First-principles data

Compound	Space group	Theory	Result
Sr2Si5N8	No. 31	an estimate of Ce³⁺'s light (PBEsol ΔSCF and a learned potential's force constants, scaled to measurement)	predicted energy of the 5d–4f luminescence of Ce³⁺ 2.58 eV
CoNiRh4Ga2	No. 123	r2SCAN + SOC	magneto-crystalline anisotropy energy density K_MCA 0.17 MJ/m³; E_MCA 0.054 meV per magnetic atom; anisotropy field 0.74 T; κ (magnetic hardness) 0.81; theoretical maximum energy product 63 kJ/m³; net spin magnetization 0.56 T